TlInPo₂ (I4/mcm, tetragonal) by r²SCAN+rVV10 → EFG tensor eigenvalue V_zz for Tl 2.41 ×10²¹ V/m², asymmetry parameter of the electric field gradient at Tl 0.00, EFG tensor eigenvalue V_zz for In -0.27 ×10²¹ V/m², asymmetry parameter of the electric field gradient at In 0.00, absolute value of the nuclear quadrupole coupling constant of indium 5.07 MHz, position of the highest-frequency peak in the indium NQR spectrum 0.845 MHz
ordered Mg₀.₂Zn₀.₈Se (I4̄, tetragonal), (210) face by r²SCAN+rVV10 → surface energy γ 0.56 J/m^2
ScRu6As4 (P-6m2) by r2SCAN → nearest-neighbour Ru–As distance 2.38 Å, nearest-neighbour Sc–As distance 2.97 Å
Sb₂S₃ (P2₁/c, monoclinic), ε_biax = -0.8% in the (010) plane by r²SCAN+D3(BJ) → lowest q = 0 optical phonon frequency ν_opt (minus sign if imaginary) 28.72 1/cm
ordered Sn₀.₅Ge₀.₅AlP₂ (Amm2, orthorhombic), Amm2-ordered, unlike-pair fraction 0% by OFR2 (remark: doubtful: it includes the strain energy of another functional's geometry) → E − E(Fmm2 ordering) 2.881 meV per atom
ordered In₀.₄Al₀.₆As₀.₆Sb₀.₄ (Imm2, orthorhombic), neutral Sb_Al defect (site 3 of 3), 50-site supercell by DD-RSH-CAM → calculated width of the largest electronic gap close to E_F 0.716 eV, calculated E_gap (HOMO-LUMO) 0.716 eV
SrBe₂N₂ (I4/mcm, tetragonal) by LAK → cell volume per atom 12.1 Å³/atom [observed: volume 11.93 Å³/atom (diffraction)]
NaPr(SeO₄)₂ (P1̄, triclinic), Mg_Na defect by r²SCAN with HSE06 band edges → zero-phonon transition energy for hole capture by the q = -1 defect 3.32 eV, relaxation energy E_rel (hole capture, initial charge -1) 1.46 eV, average phonon energy for hole capture in charge state -1 43 meV, classical hole capture barrier (q = -1) 0.59 eV, peak photon energy emitted if hole capture by the -1 charge state is radiative 1.86 eV, luminescence band width at 300 K for capture of a hole by the defect with charge -1 0.72 eV
Fe₂NiPt (I4/mmm, tetragonal) by r2SCAN → E_f -0.24 eV atom⁻¹
ordered Ga₀.₈₇₅Al₀.₁₂₅As (F4̄3m, cubic), electron self-trapping by r2SCAN (remark: no self-trapped carrier was found) → polaron self-trapping energy 0.00 eV
Sr2TcO4 (I4/mmm), (001) surface, 12.8 Å film by HLE17 (remark: doubtful: the run may have ended in a false, metastable or unconverged electronic or spin state) → electron work function 3.23 eV
Nb₂Co₂GaBi (I4̄2d, tetragonal) by r2SCAN → largest phonon frequency in the Brillouin zone 317 1/cm, ω_LO,max at Γ 317 1/cm, centroid of the phonon DOS 191 1/cm, Debye temperature from the first moment of the phonon density of states 366 K, width of the largest phonon bandgap 0 1/cm, phonon zero-point energy E_ZP 35.5 meV per atom
RbPBr₆ (C2/m, monoclinic) by PBEsol → isotropic shear modulus μ (Hill approximation) 3.68 GPa, Young's modulus (Voigt–Reuss–Hill average) 9.70 GPa, ν_VRH 0.317, longitudinal wave speed c_L in a polycrystal 1.930 km/s, S-wave velocity of the polycrystalline material 0.999 km/s
LiAlSi (F4̄3m, cubic) by r²SCAN with spin–orbit coupling (remark: The undoped crystal's own electrons and holes change the coefficient by 10 μV/K or more up to 10¹⁹ per cm³ at 600 K and up to 10²⁰ at 900 K, and the second set's often at heavier doping and lower temperature too. Those values hang on the gap, and on giving electrons and holes the same relaxation time. r2SCAN usually makes a gap too narrow. HSE06 gives these bands a gap of 0.47 eV) → intrinsic Seebeck coefficient at 300 K with DOS scattering -160 μV/K, intrinsic Seebeck coefficient at 600 K with DOS scattering -95 μV/K, intrinsic Seebeck coefficient at 900 K with DOS scattering -61 μV/K
BiCuS₂ (Pnma, orthorhombic), Sᵢ defect by r²SCAN+rVV10 with HSE06 band edges → zero-phonon transition energy for hole capture by the q = -2 defect 0.89 eV, relaxation energy E_rel (hole capture, initial charge -2) 0.09 eV, peak photon energy emitted if hole capture by the -2 charge state is radiative 0.81 eV, luminescence band width at 300 K for capture of a hole by the defect with charge -2 0.16 eV
HfNb3B4 (Pmm2) by r2SCAN → lightness in the CIE L*a*b* color space 75, a* 2, yellowness (b*) 3, chroma (C*_ab) 3
ordered Mg₀.₅Zn₀.₅PbP₂O₈ (C2/m, monoclinic) by r2SCAN → ⟨d_NN⟩ (Pb site, 6-fold coordination) 2.183 Å
rutile ZnF2 (P42/mnm) by r2SCAN → C44 36.7 GPa, C66 86.4 GPa [observed: C44 39.5 GPa, C66 80.7 GPa]
CdAlPS (R3m) by PBEsol (remark: without LO-TO splitting) → ω_max(Γ) 420 1/cm
Nb₄VNi₄P₄ (I4/m, tetragonal) by r2SCAN → elastic stiffness C11 362 GPa, elastic stiffness C12 152 GPa, elastic stiffness C13 163 GPa, elastic stiffness C33 388 GPa, elastic stiffness C44 137 GPa, elastic stiffness C66 117 GPa
Mg₂Hg₄Se₃S₃ (P1, triclinic) by optB86b-vdW → hole eff. mass (directional harmonic avg.) 0.182 m0
Sr3Sc2O6 (I4/mmm), (102) surface by r2SCAN → surface energy γ 1.01 J/m^2
gamma′-GaSe (R3̄m, rhombohedral), n-type carriers by HSE06 with spin–orbit coupling → max. power factor/τ (T = 300 K) 19 ×10¹⁰ W/(m K² s), max. power factor/τ (T = 600 K) 52 ×10¹⁰ W/(m K² s), max. power factor/τ (T = 900 K) 87 ×10¹⁰ W/(m K² s)
MoN₂ (P6₃/mmc, hexagonal) by r2SCAN → cell volume per atom 9.4 Å³/atom